First-principles data

- AlSiTe3 in P-31m: GW (G0W0@r²SCAN) calculated VBM–CBM gap 1.9 eV
- CaY4S7 in Cm: r2SCAN meta-GGA vibrational free energy F_vib at T = 50 K 36 meV atom⁻¹, vibrational free energy F_vib at T = 100 K 33 meV atom⁻¹, vibrational free energy F_vib at T = 200 K 17 meV atom⁻¹, vibrational free energy F_vib at T = 298 K -10 meV atom⁻¹, vibrational free energy F_vib at T = 600 K -133 meV atom⁻¹, vibrational free energy F_vib at T = 1000 K -356 meV atom⁻¹
- PtSn₂Bi₂Se₂ in C2/m: r²SCAN+rVV10 Pt 5d contribution to N(E_F) in states per eV per Pt atom 0.14, Sn 5s contribution to N(E_F) in states per eV per Sn atom 0.025, Sn 5p contribution to N(E_F) in states per eV per Sn atom 0.46, Bi 6s contribution to N(E_F) in states per eV per Bi atom 0.038, Bi 6p contribution to N(E_F) in states per eV per Bi atom 0.47, Se 4p contribution to N(E_F) in states per eV per Se atom 0.33
- BaSe in Pm3̄m: r²SCAN+rVV10 atomic volume 31 A^3/atom [expt.: BaSe (Fm-3m): volume 35.94 Å³/atom (diffraction)]
- TlBeCrTe₃ in P2₁/m: r²SCAN+rVV10 magnetic moment 0.0 μB per atom
- Ba₂SrThTe₇ in Imm2: r²SCAN+rVV10 average Bader volume per Ba atom 28.9 Å3, average Bader volume per Sr atom 20.7 Å3, average Bader volume per Th atom 23.1 Å3, average Bader volume per Te atom 44.1 Å3
- MnCo₃Ni₁₂ in P4/mmm: PBEsol+DMFT largest lasting magnetic moment of any d shell in the paramagnetic regime 3.420 μ_B, maximum short-time (τ = 0) d-shell moment 3.608 μ_B
- Ag2Zn3F8 in C2/m, interstitial Zn, in the growth that favours it most: r²SCAN with HSE06 band edges (remark: further charges may be stable) formation energy (E_F = E_g/2) 2.01 eV